First-principles data

HfSSe in #156, two-dimensional (2D) nanosheet, layer count 2; PBE+D3(BJ); cleavage energy: 0.43 J/m2
GaAl2N3 in P3m1, -3% biaxial strain in the (0001) plane, other dimensions held; GW (G₀W₀@PBE); computed band gap: 4.09 eV [measured: GaAl2N3 (alloy, P63mc): band gap 4.87 eV (film, optical transmittance and reflectance)]
Zn$_{16}$PoS$_{15}$ in #217; DFT (r2SCAN); shear modulus: 34 GPa; Young's modulus: 89 GPa
Ba$_2$W$_3$P$_3$ in #187; DFT-PBE; formation energy: -0.62 eV/atom
NaTl-type LiGa, (001) biaxial strain, ε = -2%; DFT-PBEsol (remark: doubtful); resistivity times mean free path, ρλ (along c): 30.80 10⁻¹⁶ Ω m²
CoPd$_2$Be$_3$ in #123; DFT (r2SCAN); shear modulus: 114 GPa; Young's modulus: 286 GPa
ordered AlP$_{0.25}$As$_{0.75}$ in #25; DFT-PBEsol (remark: without LO-TO splitting); highest zone-center phonon: 413 cm-1
Fe2SiS4 in Fd-3m, no spin; DFT (r2SCAN); formation energy: -0.39 eV/atom
CaTe$_3$ in #11; optB86b-vdW; volume: 30.9 Å³/atom
BiSbS3 in Pnma; hybrid DFT (HSE06); computed band gap: 1.72 eV
Ti$_2$Fe$_4$Zn in #191; DFT (r2SCAN); magnetic moment: 0.91 μB/atom
orthorhombic CaTiO3 in Pnma; DFT (r2SCAN); magnetic moment: 0.00 μB/atom
MgCoGa in P4/nmm; DFT (r2SCAN); formation energy: -0.11 eV/atom
Ba3GeSe4 in P4/mmm; DFT (r2SCAN); hole mass (harmonic mean over directions): 0.350 m_e
RuIr2B2 in R3m; DFT (r2SCAN); shear modulus: 98.7 GPa; Young's modulus: 268 GPa
Al$_2$GeSiO$_7$ in #8, (010) surface plane, slab thickness = 11.8 Å; DFT-PBEsol; surface electron affinity: 4.21 eV